The electron affinity of molybdenum is 0.75 eV.

Cerium's electron affinity is 0.60 eV.

Sodium has an electron affinity of 0.55 eV.

For fluorine, the electron affinity is 3.40 eV.

Gold's electron affinity is 2.31 eV.

What is the electron affinity of aluminum? It is 0.43 eV.